DFT results

PBEsol gives SrMgSi in Pnma a lowest zone-centre optic mode frequency (negative when imaginary) of 87.03 cm^-1, a coefficient of linear expansion at 300 K averaged over the three principal axes of 15.29 10⁻⁶/K, a thermodynamic Grüneisen parameter γth at 300 K of 1.352, a Cp at 300 K of 71.25 J/(mol K) and a 298.15 K entropy of 95.64 J/(mol K).
PET-OMAD-S (machine-learned potential) gives Mg2CdO3 in P-3m1 a lowest zone-centre optic mode frequency (negative when imaginary) of 125.7 cm^-1, a coefficient of linear expansion at 300 K averaged over the three principal axes of 11.01 10⁻⁶/K, a basal-plane linear expansion coefficient α⊥ at 300 K of 7.311 10⁻⁶/K, a linear expansion coefficient α∥c at 300 K of 18.40 10⁻⁶/K, a thermodynamic Grüneisen parameter γth at 300 K of 1.554 and a Cp at 300 K of 122.94 J/(mol K).
PBEsol gives Ag2AlBSe4 in I-4 a lowest zone-centre optic mode frequency (negative when imaginary) of 21.61 cm^-1, a coefficient of linear expansion at 300 K averaged over the three principal axes of 5.463 10⁻⁶/K, a thermodynamic Grüneisen parameter γth at 300 K of 0.677, a Cp at 300 K of 179.28 J/(mol K) and a 298.15 K entropy of 277.76 J/(mol K).
PBEsol predicts that NiSi (nickel monosilicide) in Pmmn has a lowest zone-centre optic mode frequency (negative when imaginary) of 179.9 cm^-1, a coefficient of linear expansion at 300 K averaged over the three principal axes of 10.68 10⁻⁶/K, a thermodynamic Grüneisen parameter γth at 300 K of 1.812, a Cp at 300 K of 44.84 J/(mol K) and a 298.15 K entropy of 47.68 J/(mol K). When NiSi (Pnma) is measured, the linear thermal expansion coefficient is 12 10⁻⁶/K (approximate average for polycrystalline thin film), the heat capacity is 46.3 J/(mol K) (290 to 373 K) and the standard entropy is 44.4 J/(mol K) (298 K).
r²SCAN predicts that Nb3Co in Pm-3n has a lowest zone-centre optic mode frequency (negative when imaginary) of 121.3 cm^-1, a coefficient of linear expansion at 300 K averaged over the three principal axes of 6.012 10⁻⁶/K, a thermodynamic Grüneisen parameter γth at 300 K of 1.474, a Cp at 300 K of 97.32 J/(mol K) and a 298.15 K entropy of 130.12 J/(mol K).
r²SCAN gives TiAuGa in F-43m a lowest zone-centre optic mode frequency (negative when imaginary) of 179.2 cm^-1, a coefficient of linear expansion at 300 K averaged over the three principal axes of 8.458 10⁻⁶/K, a thermodynamic Grüneisen parameter γth at 300 K of 1.598, a Cp at 300 K of 71.01 J/(mol K) and a 298.15 K entropy of 98.46 J/(mol K).
r²SCAN gives LaSc2In2N5 in C2/m a lowest zone-centre optic mode frequency (negative when imaginary) of 88.26 cm^-1, a coefficient of linear expansion at 300 K averaged over the three principal axes of 10.93 10⁻⁶/K, a thermodynamic Grüneisen parameter γth at 300 K of 2.005, a Cp at 300 K of 210.2 J/(mol K) and a 298.15 K entropy of 228.9 J/(mol K).
r²SCAN gives Mg2HgGe in Fm-3m a lowest zone-centre optic mode frequency (negative when imaginary) of 70.82 cm^-1, a coefficient of linear expansion at 300 K averaged over the three principal axes of 21.70 10⁻⁶/K, a thermodynamic Grüneisen parameter γth at 300 K of 1.940, a Cp at 300 K of 99.76 J/(mol K) and a 298.15 K entropy of 171.36 J/(mol K).
r²SCAN predicts that ScIn2AlN4 in I-4 has a lowest zone-centre optic mode frequency (negative when imaginary) of 142.5 cm^-1, a coefficient of linear expansion at 300 K averaged over the three principal axes of 3.333 10⁻⁶/K, a thermodynamic Grüneisen parameter γth at 300 K of 0.722, a Cp at 300 K of 145.84 J/(mol K) and a 298.15 K entropy of 140.80 J/(mol K).
r²SCAN gives NbAsP in C2/m a lowest zone-centre optic mode frequency (negative when imaginary) of 145.1 cm^-1, a coefficient of linear expansion at 300 K averaged over the three principal axes of 6.459 10⁻⁶/K, a thermodynamic Grüneisen parameter γth at 300 K of 1.295, a Cp at 300 K of 67.44 J/(mol K) and a 298.15 K entropy of 74.64 J/(mol K).
PBEsol gives Al2CS in I-42d a lowest zone-centre optic mode frequency (negative when imaginary) of 183.4 cm^-1, a ⟨ε∞⟩ of 6.703, a coefficient of linear expansion at 300 K averaged over the three principal axes of 4.397 10⁻⁶/K, a thermodynamic Grüneisen parameter γth at 300 K of 0.767, a Cp at 300 K of 73.76 J/(mol K) and a 298.15 K entropy of 66.44 J/(mol K).
r²SCAN predicts that MgAg2SiS4 in I-4 has a lowest zone-centre optic mode frequency (negative when imaginary) of 30.96 cm^-1, a coefficient of linear expansion at 300 K averaged over the three principal axes of 5.836 10⁻⁶/K, a thermodynamic Grüneisen parameter γth at 300 K of 0.658, a Cp at 300 K of 176.32 J/(mol K) and a 298.15 K entropy of 255.44 J/(mol K).
PET-OMAD-S (machine-learned potential) gives W2IrRh in Cmmm a lowest zone-centre optic mode frequency (negative when imaginary) of 73.45 cm^-1, a coefficient of linear expansion at 300 K averaged over the three principal axes of 5.774 10⁻⁶/K, a thermodynamic Grüneisen parameter γth at 300 K of 1.930, a Cp at 300 K of 96.52 J/(mol K) and a 298.15 K entropy of 140.80 J/(mol K).
PBEsol predicts that 4H-copper (Cu) has a lowest zone-centre optic mode frequency (negative when imaginary) of 78.91 cm^-1, a coefficient of linear expansion at 300 K averaged over the three principal axes of 14.09 10⁻⁶/K, a thermodynamic Grüneisen parameter γth at 300 K of 2.026, a Cp at 300 K of 24.27 J/(mol K) and a 298.15 K entropy of 31.57 J/(mol K). Experimentally, Cu (Fm-3m) has a linear thermal expansion coefficient of 17 10⁻⁶/K (mean value) and a standard entropy of 33.2 J/(mol K) (298.15 K, evaluated compilation). Experimentally, Cu (fcc, Fm-3m) has a Grüneisen parameter of 1.96 and a heat capacity of 24.8 J/(mol K) (273 to 373 K).
PET-OMAD-S (machine-learned potential) predicts that VSi in P213 has a lowest zone-centre optic mode frequency (negative when imaginary) of 162.7 cm^-1, a coefficient of linear expansion at 300 K averaged over the three principal axes of 7.307 10⁻⁶/K, a thermodynamic Grüneisen parameter γth at 300 K of 1.417, a Cp at 300 K of 43.34 J/(mol K) and a 298.15 K entropy of 44.56 J/(mol K).
PBEsol gives RhAsS in P213 a lowest zone-centre optic mode frequency (negative when imaginary) of 142.1 cm^-1, a coefficient of linear expansion at 300 K averaged over the three principal axes of 6.442 10⁻⁶/K, a thermodynamic Grüneisen parameter γth at 300 K of 1.413, a Cp at 300 K of 66.21 J/(mol K) and a 298.15 K entropy of 70.23 J/(mol K).
PBEsol predicts that Ti6PdAu in Pm-3 has a lowest zone-centre optic mode frequency (negative when imaginary) of 121.5 cm^-1, a coefficient of linear expansion at 300 K averaged over the three principal axes of 9.322 10⁻⁶/K, a thermodynamic Grüneisen parameter γth at 300 K of 1.675, a Cp at 300 K of 195.52 J/(mol K) and a 298.15 K entropy of 251.84 J/(mol K).
PET-OMAD-S (machine-learned potential) gives RuPdP in F-43m a lowest zone-centre optic mode frequency (negative when imaginary) of 241.1 cm^-1, a coefficient of linear expansion at 300 K averaged over the three principal axes of 7.573 10⁻⁶/K, a thermodynamic Grüneisen parameter γth at 300 K of 1.916, a Cp at 300 K of 67.98 J/(mol K) and a 298.15 K entropy of 80.34 J/(mol K).
PBEsol predicts that PdP2 (palladium diphosphide) in C2/c has a lowest zone-centre optic mode frequency (negative when imaginary) of 118.0 cm^-1, a coefficient of linear expansion at 300 K averaged over the three principal axes of 4.715 10⁻⁶/K, a thermodynamic Grüneisen parameter γth at 300 K of 0.701, a Cp at 300 K of 63.33 J/(mol K) and a 298.15 K entropy of 69.60 J/(mol K).
PET-OMAD-S (machine-learned potential) predicts that Mn3Co in Pm-3m has a lowest zone-centre optic mode frequency (negative when imaginary) of 131.7 cm^-1, a coefficient of linear expansion at 300 K averaged over the three principal axes of 11.37 10⁻⁶/K, a thermodynamic Grüneisen parameter γth at 300 K of 2.580, a Cp at 300 K of 93.56 J/(mol K) and a 298.15 K entropy of 104.56 J/(mol K).
PET-OMAD-S (machine-learned potential) predicts that MgBeSe2 in Cm has a lowest zone-centre optic mode frequency (negative when imaginary) of 59.47 cm^-1, a coefficient of linear expansion at 300 K averaged over the three principal axes of 6.164 10⁻⁶/K, a thermodynamic Grüneisen parameter γth at 300 K of 0.633, a Cp at 300 K of 86.88 J/(mol K) and a 298.15 K entropy of 112.60 J/(mol K).
r²SCAN gives In4PAsSb2 in P-42m a lowest zone-centre optic mode frequency (negative when imaginary) of 46.85 cm^-1, a coefficient of linear expansion at 300 K averaged over the three principal axes of 5.092 10⁻⁶/K, a thermodynamic Grüneisen parameter γth at 300 K of 0.620, a Cp at 300 K of 190.56 J/(mol K) and a 298.15 K entropy of 318.72 J/(mol K).
PET-OMAD-S (machine-learned potential) predicts that W2MoCr in Fm-3m has a lowest zone-centre optic mode frequency (negative when imaginary) of 163.6 cm^-1, a coefficient of linear expansion at 300 K averaged over the three principal axes of 5.593 10⁻⁶/K, a thermodynamic Grüneisen parameter γth at 300 K of 1.730, a Cp at 300 K of 93.76 J/(mol K) and a 298.15 K entropy of 120.68 J/(mol K).
PBEsol predicts that AlIn2N3 in Imm2 has a lowest zone-centre optic mode frequency (negative when imaginary) of 107.7 cm^-1, a coefficient of linear expansion at 300 K averaged over the three principal axes of 3.664 10⁻⁶/K, a thermodynamic Grüneisen parameter γth at 300 K of 0.764, a Cp at 300 K of 109.92 J/(mol K) and a 298.15 K entropy of 111.84 J/(mol K).
PET-OMAD-S (machine-learned potential) predicts that Hf2C in Fd-3m has a lowest zone-centre optic mode frequency (negative when imaginary) of 111.4 cm^-1, a coefficient of linear expansion at 300 K averaged over the three principal axes of 6.075 10⁻⁶/K, a thermodynamic Grüneisen parameter γth at 300 K of 1.153, a Cp at 300 K of 62.55 J/(mol K) and a 298.15 K entropy of 84.03 J/(mol K).
r²SCAN predicts that CdSb2 in I4122 has a lowest zone-centre optic mode frequency (negative when imaginary) of 37.59 cm^-1, a coefficient of linear expansion at 300 K averaged over the three principal axes of 9.003 10⁻⁶/K, a thermodynamic Grüneisen parameter γth at 300 K of 0.719, a Cp at 300 K of 73.50 J/(mol K) and a 298.15 K entropy of 140.43 J/(mol K).
PET-OMAD-S (machine-learned potential) predicts that SnPbSi2O8 in Cmm2 has a lowest zone-centre optic mode frequency (negative when imaginary) of 100.5 cm^-1, a coefficient of linear expansion at 300 K averaged over the three principal axes of 6.362 10⁻⁶/K, a thermodynamic Grüneisen parameter γth at 300 K of 1.323, a Cp at 300 K of 212.2 J/(mol K) and a 298.15 K entropy of 187.9 J/(mol K).
PBEsol gives InGa2PAs2 in Cm a lowest zone-centre optic mode frequency (negative when imaginary) of 60.09 cm^-1, a coefficient of linear expansion at 300 K averaged over the three principal axes of 5.115 10⁻⁶/K, a thermodynamic Grüneisen parameter γth at 300 K of 0.642, a Cp at 300 K of 138.60 J/(mol K) and a 298.15 K entropy of 199.74 J/(mol K).
PBEsol predicts that NiAu2Zn in P4/mmm has a lowest zone-centre optic mode frequency (negative when imaginary) of 70.93 cm^-1, a coefficient of linear expansion at 300 K averaged over the three principal axes of 14.38 10⁻⁶/K, a thermodynamic Grüneisen parameter γth at 300 K of 2.643, a Cp at 300 K of 100.56 J/(mol K) and a 298.15 K entropy of 161.64 J/(mol K).
PET-OMAD-S (machine-learned potential) gives tetragonal barium molybdate (BaMoO4) a lowest zone-centre optic mode frequency (negative when imaginary) of 73.72 cm^-1, a coefficient of linear expansion at 300 K averaged over the three principal axes of 14.01 10⁻⁶/K, a thermodynamic Grüneisen parameter γth at 300 K of 1.266, a Cp at 300 K of 119.16 J/(mol K) and a 298.15 K entropy of 153.78 J/(mol K). Experimentally, it has a linear thermal expansion coefficient of 8.53 10⁻⁶/K (powder, 298 to 1273 K, high-temperature X-ray diffraction), a heat capacity of 114.7 J/(mol K) (298 K) and a standard entropy of 33 cal/(mol K) (298 K).
PBEsol gives MgBe2S3 in Cc a lowest zone-centre optic mode frequency (negative when imaginary) of 112.4 cm^-1, a coefficient of linear expansion at 300 K averaged over the three principal axes of 5.742 10⁻⁶/K, a thermodynamic Grüneisen parameter γth at 300 K of 0.706, a Cp at 300 K of 118.26 J/(mol K) and a 298.15 K entropy of 113.16 J/(mol K).
PBEsol gives C15 TaV2 in Fd-3m a lowest zone-centre optic mode frequency (negative when imaginary) of 155.0 cm^-1, a coefficient of linear expansion at 300 K averaged over the three principal axes of 6.540 10⁻⁶/K, a thermodynamic Grüneisen parameter γth at 300 K of 1.542, a Cp at 300 K of 72.03 J/(mol K) and a 298.15 K entropy of 90.87 J/(mol K).